Simulation summary

Calculations on AuFe₂Rh in P4/mmm, #123 with r2SCAN yield an energy above hull of 97 meV/atom, a cohesive energy of 4.60 eV/atom, a states at Fermi level of 0.62 per eV per atom, an unenhanced Sommerfeld coefficient of 5.88 mJ/(mol K²), a density of 12.17 g/cm³ and a formation energy with spin-orbit coupling of -0.070 eV/atom. Calculations on AlAu₅Mg₄ in P4/mmm, #123 with r2SCAN yield an energy above hull of 25 meV/atom, a cohesive energy of 3.31 eV/atom, a states at Fermi level of 0.25 per eV per atom, an unenhanced Sommerfeld coefficient of 5.9 mJ/(mol K²), a density of 10.71 g/cm³ and a formation energy with spin-orbit coupling of -0.564 eV/atom. With r2SCAN, we obtain for InNi₄Y₄ in C2/m, #12 an energy above hull of 50 meV/atom, a cohesive energy of 4.58 eV/atom, a states at Fermi level of 0.74 per eV per atom, an unenhanced Sommerfeld coefficient of 15.75 mJ/(mol K²) and a density of 6.47 g/cm³. With r2SCAN, we obtain for Sc3MgNi4 in R-3m an energy above hull of 31 meV/atom, a cohesive energy of 4.44 eV/atom, a states at Fermi level of 0.63 per eV per atom, an unenhanced Sommerfeld coefficient of 11.92 mJ/(mol K²) and a density of 5.40 g/cm³. With r2SCAN, we obtain for Ce2Ni7-type Ni₇Y₂ an energy above hull of 0.0 meV/atom, a cohesive energy of 4.87 eV/atom, a states at Fermi level of 0.82 per eV per atom, an unenhanced Sommerfeld coefficient of 17.37 mJ/(mol K²) and a density of 7.86 g/cm³. Experiment gives Ni7Y2 (R-3m) a Sommerfeld coefficient of 52.29 mJ/(mol K²) (at low temperatures, by calorimetry, on a polycrystal). Calculations on MnSc₃Se₆ in R3, #146 with r2SCAN yield an energy above hull of 92 meV/atom, a cohesive energy of 4.63 eV/atom, a states at Fermi level of 0.40 per eV per atom, an unenhanced Sommerfeld coefficient of 9.4 mJ/(mol K²) and a density of 4.68 g/cm³. Calculations on Nd2Re3Si5 in P4/mnc with r2SCAN (remark: 4f levels left out) yield an energy above hull of 0.0 meV/atom, a states at Fermi level of 0.36 per eV per atom, an unenhanced Sommerfeld coefficient of 8.5 mJ/(mol K²), a density of 9.49 g/cm³ and a formation energy with spin-orbit coupling of -0.582 eV/atom. Calculations on In₂SnY in P4/mmm, #123 with r2SCAN yield an energy above hull of 13 meV/atom, a cohesive energy of 3.54 eV/atom, a states at Fermi level of 0.42 per eV per atom, an unenhanced Sommerfeld coefficient of 4.00 mJ/(mol K²), a density of 7.24 g/cm³ and a formation energy with spin-orbit coupling of -0.502 eV/atom. Calculations on CaLaRh₂ in Fm3̄m, #225 with r2SCAN yield an energy above hull of 87 meV/atom, a cohesive energy of 4.74 eV/atom, a states at Fermi level of 0.46 per eV per atom, an unenhanced Sommerfeld coefficient of 4.36 mJ/(mol K²) and a density of 7.54 g/cm³. Calculations on CoCu₂Sc₄ in Cmmm, #65 with r2SCAN yield an energy above hull of 91 meV/atom, a cohesive energy of 4.25 eV/atom, a states at Fermi level of 0.49 per eV per atom, an unenhanced Sommerfeld coefficient of 7.98 mJ/(mol K²) and a density of 4.72 g/cm³. Calculations on LaAgAuIn in F-43m with r2SCAN yield an energy above hull of 61 meV/atom, a cohesive energy of 3.74 eV/atom, a states at Fermi level of 0.37 per eV per atom, an unenhanced Sommerfeld coefficient of 3.44 mJ/(mol K²), a density of 9.97 g/cm³ and a formation energy with spin-orbit coupling of -0.591 eV/atom. Calculations on TiIr2Al3 in Pmc21 with r2SCAN yield an energy above hull of 93 meV/atom, a cohesive energy of 5.81 eV/atom, a states at Fermi level of 0.20 per eV per atom, an unenhanced Sommerfeld coefficient of 2.82 mJ/(mol K²), a density of 9.43 g/cm³ and a formation energy with spin-orbit coupling of -0.846 eV/atom. With r2SCAN, we obtain for Al₃Pt₄Sc in R3̄m, #166 an energy above hull of 90 meV/atom, a cohesive energy of 5.81 eV/atom, a states at Fermi level of 0.26 per eV per atom, an unenhanced Sommerfeld coefficient of 4.88 mJ/(mol K²), a density of 12.02 g/cm³ and a formation energy with spin-orbit coupling of -1.090 eV/atom. With r2SCAN, we obtain for NbRu₅ in Cmmm, #65 an energy above hull of 76 meV/atom, a cohesive energy of 6.37 eV/atom, a states at Fermi level of 0.96 per eV per atom, an unenhanced Sommerfeld coefficient of 13.50 mJ/(mol K²) and a density of 11.6 g/cm³. With r2SCAN, we obtain for Co₉Si₄Tb in I4/mcm, #140 an energy above hull of 7 meV/atom, a states at Fermi level of 0.34 per eV per atom, an unenhanced Sommerfeld coefficient of 11.1 mJ/(mol K²), a density of 7.89 g/cm³ and a net moment without 4f moments of 10.05 μB per formula unit. With r2SCAN, we obtain for Ta4NbW in P4/mmm an energy above hull of 11 meV/atom, a cohesive energy of 7.74 eV/atom, a states at Fermi level of 1.06 per eV per atom, an unenhanced Sommerfeld coefficient of 14.94 mJ/(mol K²), a density of 15.72 g/cm³ and a formation energy with spin-orbit coupling of -0.034 eV/atom. Calculations on U2RuGa8 in P4/mmm with r2SCAN yield an energy above hull of 0.0 meV/atom, a cohesive energy of 4.06 eV/atom, a states at Fermi level of 0.35 per eV per atom, an unenhanced Sommerfeld coefficient of 9.1 mJ/(mol K²), a density of 9.23 g/cm³ and a formation energy with spin-orbit coupling of -0.431 eV/atom. With r2SCAN, we obtain for CuGe₂Pd₃ in Ibam, #72 an energy above hull of 83 meV/atom, a cohesive energy of 4.31 eV/atom, a states at Fermi level of 0.49 per eV per atom, an unenhanced Sommerfeld coefficient of 7.02 mJ/(mol K²) and a density of 9.79 g/cm³. Calculations on CeRhZn in Pnma, #62 with r2SCAN yield an energy above hull of 0.0 meV/atom, a cohesive energy of 4.33 eV/atom, a states at Fermi level of 0.91 per eV per atom, an unenhanced Sommerfeld coefficient of 6.45 mJ/(mol K²) and a density of 8.79 g/cm³. With r2SCAN, we obtain for ordered Hf₀.₅Ti₀.₅Al in P4/mmm, #123 an energy above hull of 54 meV/atom, a cohesive energy of 4.97 eV/atom, a states at Fermi level of 0.66 per eV per atom, an unenhanced Sommerfeld coefficient of 3.12 mJ/(mol K²), a density of 6.68 g/cm³ and a formation energy with spin-orbit coupling of -0.415 eV/atom. With r²SCAN+rVV10, we obtain for Hg₃STe₂ in Cmc2₁, #36 an energy above hull of 28 meV/atom, a cohesive energy of 1.88 eV/atom, a states at Fermi level of 0.004 per eV per atom, an unenhanced Sommerfeld coefficient of 0.048 mJ/(mol K²), a density of 7.84 g/cm³ and a formation energy with spin-orbit coupling of -0.175 eV/atom. With r2SCAN, we obtain for Y3Cu2Si3 in Cmcm an energy above hull of 54 meV/atom, a cohesive energy of 4.99 eV/atom, a states at Fermi level of 0.57 per eV per atom, an unenhanced Sommerfeld coefficient of 10.80 mJ/(mol K²) and a density of 5.06 g/cm³. Calculations on Ti4Cr2Zn3C3 in C2/c with r2SCAN yield an energy above hull of 156 meV/atom, a cohesive energy of 4.86 eV/atom, a states at Fermi level of 0.40 per eV per atom, an unenhanced Sommerfeld coefficient of 11.4 mJ/(mol K²) and a density of 5.76 g/cm³. With r2SCAN, we obtain for La₂Pd₃Zn₆ in P6̄2m, #189 an energy above hull of 65 meV/atom, a cohesive energy of 3.17 eV/atom, a states at Fermi level of 0.51 per eV per atom, an unenhanced Sommerfeld coefficient of 13.3 mJ/(mol K²) and a density of 7.83 g/cm³. Calculations on AlMn₆Si in P4/mmm, #123 with r2SCAN yield an energy above hull of 1 meV/atom, a cohesive energy of 3.69 eV/atom, a states at Fermi level of 0.55 per eV per atom, an unenhanced Sommerfeld coefficient of 10.32 mJ/(mol K²) and a density of 6.30 g/cm³. With r2SCAN, we obtain for AuNi₃Sb₈ in R3̄, #148 an energy above hull of 19 meV/atom, a cohesive energy of 3.29 eV/atom, a states at Fermi level of 0.32 per eV per atom, an unenhanced Sommerfeld coefficient of 9.1 mJ/(mol K²), a density of 8.62 g/cm³ and a formation energy with spin-orbit coupling of -0.143 eV/atom. With r2SCAN, we obtain for Al₃Cu₂NiScY₂ in Amm2, #38 an energy above hull of 16 meV/atom, a cohesive energy of 4.46 eV/atom, a states at Fermi level of 0.76 per eV per atom, an unenhanced Sommerfeld coefficient of 16.20 mJ/(mol K²) and a density of 5.03 g/cm³. With r2SCAN, we obtain for C₆GeMn₂₂ in P1̄, #2 an energy above hull of 92 meV/atom, a cohesive energy of 4.15 eV/atom, a states at Fermi level of 0.59 per eV per atom, an unenhanced Sommerfeld coefficient of 40.0 mJ/(mol K²) and a density of 7.21 g/cm³. Calculations on CaLa₂Pd in Pnma, #62 with r2SCAN yield an energy above hull of 27 meV/atom, a cohesive energy of 3.93 eV/atom, a states at Fermi level of 0.73 per eV per atom, an unenhanced Sommerfeld coefficient of 6.88 mJ/(mol K²) and a density of 5.41 g/cm³. With r2SCAN, we obtain for Ba₂CuZn₃ in Fmmm, #69 an energy above hull of 49 meV/atom, a cohesive energy of 2.21 eV/atom, a states at Fermi level of 0.59 per eV per atom, an unenhanced Sommerfeld coefficient of 8.40 mJ/(mol K²) and a density of 5.41 g/cm³. With r2SCAN, we obtain for Ag₃La₃Sc₂ in Immm, #71 an energy above hull of 47 meV/atom, a cohesive energy of 3.72 eV/atom, a states at Fermi level of 0.89 per eV per atom, an unenhanced Sommerfeld coefficient of 16.72 mJ/(mol K²) and a density of 6.39 g/cm³. With r²SCAN+rVV10, we obtain for Ba₆Br₃PTe₂ in C2/m, #12 an energy above hull of 10 meV/atom, a cohesive energy of 4.16 eV/atom, a states at Fermi level of 0.37 per eV per atom, an unenhanced Sommerfeld coefficient of 10.3 mJ/(mol K²), a density of 4.90 g/cm³ and a formation energy with spin-orbit coupling of -1.961 eV/atom.